Zr4InGa in P4/mcc was studied in r²SCAN, where its computed E_g equals 0.00 eV.
rhombohedral Ac3Cu2Pt7 in R-3m, rhombohedral was studied in r²SCAN, where its G equals 53 GPa and its elastic modulus equals 142 GPa.
Within r²SCAN, rhombohedral AgBaPd2 in R-3m, rhombohedral is found to have an unsigned quadrupole coupling constant (QCC) of Pd of 192 MHz, a highest zero-field quadrupole resonance frequency of the Pd nuclei of 57.7 MHz, an electric field gradient V_zz at Ag of 12.9 ×10²¹ V/m² and an asymmetry parameter η of the Ag EFG tensor of 0.00.
SrNdAlGeO6 in R3 was studied in r²SCAN, where its volumetric mass density equals 6.56 g cm⁻³ and its decomposition energy ΔE_d (compound minus competing phases) equals 31 meV atom⁻¹.
Within r²SCAN, triclinic Ca3MoO5 in P1, triclinic is found to have a volumetric mass density of 4.20 g cm⁻³, a decomposition energy ΔE_d (compound minus competing phases) of 107 meV atom⁻¹ and an energy of cohesion of 5.70 eV/atom.
Within r2SCAN+U+rVV10 shifted to the HSE06 gap, tetragonal MnF4 (manganese tetrafluoride) in P42/mnm, tetragonal is found to have a direct absorption edge (α = 1 μm⁻¹) of 3.88 eV, a computed E_onset − E_g of 0.07 eV, a direct absorption edge (α = 10 μm⁻¹) of 5.30 eV, an α_direct at λ = 589 nm of 0.00 per μm and an ideal solar cell efficiency for a 0.5 μm thick absorber with direct absorption only of 0.1 %.
The (100) surface plane of tetragonal FrRb2TaTe4 in I-42m, tetragonal (film 8.7 angstroms in thickness) was studied in r2SCAN+SOC (remark: doubtful: it includes the strain energy of another functional's geometry), where its surface energy per unit area equals 0.17 J/m^2.
rock-salt rubidium hydride in Fm-3m, cubic was studied in LDA, where its volume equals 24.2 A^3/atom. Measurements on RbH (Fm-3m) find a volume of 27.50 Å³/atom (diffraction).
Within r2SCAN+SOC, cubic GaGeNi6 in Fm-3m, cubic is found to have a spin-only saturation magnetization μ₀M_s of 0.17 T.
C2H6Hg in P21/c was studied in HSE06+D3, where its min. H–1NN distance equals 1.090 Å and its distance from H to its farthest first-shell neighbor equals 1.092 Å.
CB electrons in tetragonal ordered In0.5Al0.5Sb in I-42d, tetragonal was studied in r2SCAN+SOC (remark: The undoped crystal's own electrons and holes change the coefficient by 10 μV/K or more up to 10¹⁸ per cm³ at 900 K, and the second set's often at heavier doping and lower temperature too. Those values hang on the gap, and on giving electrons and holes the same relaxation time. r2SCAN usually makes a gap too narrow. HSE06 gives these bands a gap of 1.15 eV), where its maximum PF/τ at 300 K equals 15 ×10¹⁰ W/(m K² s), its maximum PF/τ at 600 K equals 54 ×10¹⁰ W/(m K² s) and its maximum PF/τ at 900 K equals 100 ×10¹⁰ W/(m K² s).
Within r²SCAN, tetragonal CdCs2F4 in I4/mmm, tetragonal is found to have an average net Bader charge per Cs atom of 0.91 e, an average net Bader charge per Cd atom of 1.47 e and an average net Bader charge per F atom of -0.82 e.
orthorhombic BaDyFe2O5 in Pmma, orthorhombic was studied in r2SCAN+U, where its m_h* (∥ a) equals 3.2 m_e and its hole effective mass along the c axis equals 41 m_e.
Within PET-MAD-S 1.6 (machine-learned potential), rhombohedral Al5As2In3P6 in R3m, rhombohedral is found to have a K_0 of 71 GPa.
The 121Sb Mössbauer spectrum of HfPd6Sb in P4/mmm was studied in r²SCAN, where its antimony isomer shift referenced to InSb equals 1.03 mm/s, its Sb quadrupole interaction eQV_zz equals -1.37 mm/s, its electric field gradient V_zz at Sb equals 3.12 ×10²¹ V/m² and its asymmetry parameter η of the Sb EFG tensor equals 0.00.
Within PBEsol, monoclinic Ca4SeSr2Te5 in C2/m, monoclinic ([010] axis strained by +2%, remaining dimensions unchanged) is found to have a directional harmonic mean hole mass ⟨1/m_h*⟩⁻¹ of 0.337 m_e, a strain-induced change in total energy of 2.617 meV atom⁻¹ and a longitudinal stress in uniaxial tension (+) or compression (−) of 1.351 GPa.
Pd3TiTeSe7 in Cm (on the lattice of Pt3TiTeSe7) was studied in HSE06+D3(BJ), where its computed E_g equals 0.00 eV.
monoclinic Cl3I2Pu2 in C2/m, monoclinic was studied in r2SCAN+rVV10 shifted to the HSE06 gap, where its computed E_onset − E_g equals 0.00 eV.
Within r2SCAN with HSE06 band edges, a native In interstitial (In_i) in orthorhombic lanthanum indate in Pnma, orthorhombic (remark: further charges may be stable) is found to have an E(+/3+) - E_VBM of 3.05 eV and an E_CBM - E(+/3+) of 1.25 eV.
monoclinic BeCl3K in C2/m, monoclinic was studied in HSE06, where its computed E_g equals 7.24 eV.
tetragonal BiGa2Mg4 in I-4m2, tetragonal was studied in r²SCAN, where its computed E_g equals 0.00 eV.
monoclinic CaCuScTe3 in P21/m, monoclinic was studied in HSE06+SOC, where its intrinsic conductivity per unit relaxation time (σ/τ) at T = 600 K equals 0.0057 ×10¹⁸ per Ω m s and its intrinsic conductivity per unit relaxation time (σ/τ) at T = 900 K equals 0.096 ×10¹⁸ per Ω m s.
tetragonal GaNb2Ta in P4/mmm, tetragonal was studied in r²SCAN, where its R(450 nm) equals 53 %, its R(550 nm) equals 57 %, its R(633 nm) equals 62 % and its R(650 nm) equals 62 %.
tetragonal BGeLiS4 in I-4, tetragonal was studied in r²SCAN, where its computed minimum direct energy gap equals 3.30 eV.
Within r²SCAN, orthorhombic Rh3Si4 in Pnma, orthorhombic is found to have an absorptive part of the interband relative permittivity at 0.5 eV of 8.5, an absorptive part of the interband relative permittivity at 0.75 eV of 7.2, an absorptive part of the interband relative permittivity at 1 eV of 7.4, an absorptive part of the interband relative permittivity at 1.25 eV of 8.9, an absorptive part of the interband relative permittivity at 1.5 eV of 10 and an absorptive part of the interband relative permittivity at 2 eV of 18.
orthorhombic O4TiV in Cmmm, orthorhombic was studied in r2SCAN+U, where its mean combined spin moment of each V atom and the polarization it induces equals 1 μ_B.
Within HSE06, monoclinic AgBr8Pu2Tl in P2/m, monoclinic is found to have a computed E_g of 2.86 eV.
Within r2SCAN+rVV10, orthorhombic In2Si3TeZr2 in Cmcm, orthorhombic is found to have a volumetric mass density of 6.23 g cm⁻³, a decomposition energy ΔE_d (compound minus competing phases) of 30 meV atom⁻¹, an energy of cohesion of 4.86 eV/atom and an electronic density of states at the Fermi level N(E_F) of 0.24 per eV per atom.
Within r2SCAN+U, tetragonal CoCrMnO4 in P4122, tetragonal is found to have a mean Co Bader volume of 11.2 Å^3, a mean Mn Bader volume of 7.7 Å^3, a mean Cr Bader volume of 7.6 Å^3 and a mean O Bader volume of 11.9 Å^3.
Within r2SCAN+U, ScV3O9 in C2/c is found to have a volumetric mass density of 2.65 g cm⁻³ and a decomposition energy ΔE_d (compound minus competing phases) of -2 meV atom⁻¹.
Within HSE06, monoclinic FeO7P2 in P21, monoclinic is found to have a max abs(m) in Fe atomic spheres of 4.08 μ_B and a max abs(m) in O atomic spheres of 0.26 μ_B.
LiNbO3-type ZnSnO3 in R3c was studied in r²SCAN, where its heat of formation equals -1.74 eV/atom.